Calculated properties

1. WReS2Se2 [Cm]: HSE06 (remark: doubtful: it includes the strain energy of another functional's geometry) formation energy -0.49 eV per atom
2. C10H8N2O4S [P-1]: r2SCAN+rVV10 formation energy -0.19 eV per atom
3. Zr3N [P6322]: LDA formation energy -1.25 eV per atom
4. AlCd2NaS4 [I-42m]: PET-OMat-S+D3(BJ) (machine-learned potential) formation energy -0.99 eV per atom
5. Li22PdTe12 [P-4m2]: r²SCAN formation energy -1.11 eV per atom
6. Sr2In3Ga5 [P-4m2]: r²SCAN formation energy -0.41 eV per atom
7. GaAlIn2Zr2Ta2 [P4mm], m/n superlattice, m = 2, n = 2: r²SCAN formation energy -0.26 eV per atom
8. Sn5S6 [C2/m]: r2SCAN+rVV10 formation energy -0.45 eV per atom
9. Y4As3P [Pm-3m]: HSE06 (remark: doubtful: it includes the strain energy of another functional's geometry) formation energy -1.82 eV per atom
10. Mo2P3 [C2/m]: r²SCAN formation energy -0.54 eV per atom
11. Ti6Ru5Rh [Immm]: r²SCAN formation energy -0.83 eV per atom
12. CdLi2Br4 [Cmmm]: r2SCAN+rVV10 formation energy -1.44 eV per atom
13. Sr2CN2H2 [P-3m1]: RPA@r2SCAN formation energy -0.76 eV per atom
14. LiSeSbS [Pm]: RPA@r2SCAN (remark: doubtful: it includes the strain energy of another functional's geometry) formation energy -0.75 eV per atom
15. ScMg3 [Fm-3m]: r²SCAN formation energy -0.03 eV per atom
16. Al2AuBa2 [C2/c]: r²SCAN formation energy -0.43 eV per atom
17. Ag2GeS2Te [Cmc21]: MACE-MPA-0 (machine-learned potential) formation energy -0.19 eV per atom
18. VRb2F4 [I4/mmm]: HSE06 formation energy -3.04 eV per atom
19. yttrium iron garnet (Fe5Y3O12): GGA-PBEsol (remark: doubtful) formation energy -2.16 eV per atom [lab value: formation enthalpy -4980 kJ/mol (cubic garnet, powder, 298 K, oxide melt drop solution calorimetry)]
20. AlAu5Mg [P4/mmm]: r²SCAN formation energy -0.37 eV per atom
21. CaMgYZn [P4mm]: PET-OMat-S (machine-learned potential) (remark: doubtful: it relaxed to a cell whose proportions differ from the given one's by over 8%) formation energy -0.20 eV per atom
22. 2H-GaAgO2 [P63/mmc]: GGA-PBEsol formation energy -1.33 eV per atom
23. Ir2CrO7 [C2221]: r2SCAN+rVV10 formation energy -1.24 eV per atom
24. Zn5Cu [R32]: SevenNet-l3i5 (machine-learned potential) (remark: doubtful: it relaxed to a cell whose proportions differ from the given one's by over 8%) formation energy -0.05 eV per atom